Q: What does PBEsol on HSE06 bands + spin-orbit coupling give for CuAu-ordered Ga₀.₅Al₀.₅N (P4̄m2) (sheared by +1.12% between the [100] and [001] axes)?
A: The spherically averaged electron mobility μn (300 K) is 1091 cm²/Vs and the hole mobility at 300 K averaged over x, y and z is 66.27 cm²/Vs.
In the lab, Ga0.5Al0.5N (alloy, P63mc) shows an electron mobility of 33.6 cm²/(V s) (film, doped, 1.4e+18 carriers per cm³, 295 K, Hall mobility, van der Pauw Hall effect). In the lab, Ga0.5Al0.5N (alloy, wurtzite, P63mc) shows a hole mobility of 2.7 cm²/(V s) (film, 2.2e+17 carriers per cm³, p-type, Mg-doped, on AlN/sapphire template).